Simulation summary

| Compound | Symmetry | System | Functional | Remark | Surface ionization energy [eV] | expt. |
|---|---|---|---|---|---|---|
| aluminum tantalate(011̄2) surface | P3₁21, No. 152 | - | r²SCAN | - | 6.97 | - |
| Ba₂O₃Pd(101) surface | Immm, No. 71 | outermost layer Ba, subsurface O, from the bulk band edges | HSE | - | 2.79 | - |
| CdZn3Te4 | P-43m | (210) surface, ending in half a plane of Zn over Te, from the bulk band edges | r2SCAN+rVV10 | - | 5.46 | - |
| Ca₂CrHfO₆(101̄) surface | P2₁/c, No. 14 | outermost layer O, subsurface O and O, from the bulk band edges | HSE | - | 6.70 | - |
| cubic K₂O₃Sn₂(100) surface | - | outermost layer half a plane of K₄O₂, subsurface O, from the bulk band edges | HSE | The ionisation energy lies outside the usual range, so it may be wrong | 1.42 | - |
| C10H9AgF3N3O3S | P-1 | (1-12) surface, ending in 2 F over H (out of 4 H), H, C (out of CONH), C (out of C4ON), CF, ON (out of CONS), half a plane of C4H6, CS (out of CONS), C, C3ON (out of C4ON), ONH (out of CONH), Ag, 3 H (out of 4 H) and 2 F, from the bulk band edges | HSE | - | 7.24 | - |
| vanadium monoselenide(101̄0) surface | P6₃/mmc, No. 194 | outermost layer Se, subsurface 2 V, from the bulk band edges | HSE | - | 5.99 | - |
| w-boron nitride(213̄0) surface | - | outermost layer BN, subsurface BN, from the bulk band edges | HSE | - | 7.22 | - |
| BBaF₁₀P(112̄0) surface | P6̄2m, No. 189 | outermost layer 4 F, subsurface 2 F, FP₂ and 2 F, from the bulk band edges | r²SCAN | - | 10.80 | - |
| GeKS₄Tb(001) surface | P2₁, No. 4 | - | r²SCAN | 4f levels left out | 4.44 | - |
| cesium sodium hexacyanocobaltate(III) | P2₁/c, No. 14 | (010) surface, outermost layer N, subsurface N, C and C, from the bulk band edges | HSE | - | 9.01 | - |
| iron phosphate(100) surface | I4₁/amd, No. 141 | - | r2SCAN+U | - | 8.14 | - |
| TlSe-type In₀.₅Ga₀.₅Te(110) surface | I4/mcm, No. 140 | - | r²SCAN | - | 4.43 | - |
| O₆ScY₃(110) surface | Cmc2₁, No. 36 | outermost layer O, subsurface YO, from the bulk band edges | r²SCAN | - | 5.43 | - |
| CsScS2 | R3m | (11-20) surface, 9.6 Å film | r²SCAN | - | 3.99 | - |
| CdPb₂Te₃(001) surface | Immm, No. 71 | d_slab = 19.9 Å | r²SCAN | - | 4.60 | - |
| barium aluminate(101) surface | P2₁2₁2₁, No. 19 | outermost layer O, subsurface 2 Al, from the bulk band edges | HSE | - | 7.67 | - |
| Ga₂S₅Sr₂(100) surface | Pbca, No. 61 | outermost layer half a plane of Sr₂S₂, subsurface S, from the bulk band edges | HSE | - | 5.69 | - |
| Mg₃Se₂Te(331̄) surface | Cc, No. 9 | outermost layer Mg, subsurface Mg₂TeSe₂, from the bulk band edges | r2SCAN+rVV10 | - | 6.20 | - |
| O₆Sn₅(100) surface | P2₁/c, No. 14 | outermost layer Sn, subsurface O and O, from the bulk band edges | r2SCAN+rVV10 | - | 5.00 | - |
| rhombohedral bismuth triiodide(0001) surface | R3̄, No. 148 | - | r2SCAN+rVV10 | - | 6.67 | BiI3 (R-3): surface ionisation energy = 6.3 eV (film, ultraviolet photoelectron spectroscopy) |
| moganite (silica) | - | (110) surface, outermost layer Si, subsurface O, from the bulk band edges | r²SCAN | - | 8.25 | SiO2 (amorphous): surface ionisation energy = 9.4 eV |
| AsAuO₄(100) surface | I4̄, No. 82 | d_slab = 6.0 Å | TASK | - | 7.97 | - |
| MgO₃Pd(101̄4) surface | R3c, No. 161 | outermost layer O, subsurface O and Pd, from the bulk band edges | HSE | - | 9.46 | - |
| K₆O₇Ti₂(102̄) surface | P2₁/c, No. 14 | outermost layer KO, subsurface K, from the bulk band edges | HSE | - | 4.84 | - |
| Cl₃RbSr(001) surface | Pnma, No. 62 | d_slab = 15.2 Å | GGA-PBEsol | - | 6.80 | - |
| Ni₄O₉Ta₂(0001) surface | P3̄c1, No. 165 | - | r²SCAN | - | 5.13 | - |
| AlBa₂O₆Sb(100) surface | Fm3̄m, No. 225 | outermost layer half a plane of Ba₂O₂, subsurface AlSbO₄, from the bulk band edges | r²SCAN | - | 4.49 | - |
| Cu2CdSiTeS3 | Cm | (11-1) surface, ending in half a plane of Cd over S, from the bulk band edges | r²SCAN | - | 5.10 | - |
| ordered Ge₀.₁₂₅Si₀.₈₇₅(100) surface | P4̄3m, No. 215 | outermost layer GeSi, subsurface 2 Si, from the bulk band edges | r²SCAN | - | 5.00 | - |
| rock-salt BaO | Fm-3m | (110) surface, ending in half a plane of BaO over BaO, from the bulk band edges | HSE | - | 3.78 | BaO (Fm-3m): surface ionisation energy = 5 eV (photoemission threshold) |
| Bi₂Cu₂O₂STe(102) surface | P4mm, No. 99 | outermost layer O, subsurface Cu and Te, from the bulk band edges | r²SCAN | - | 4.42 | - |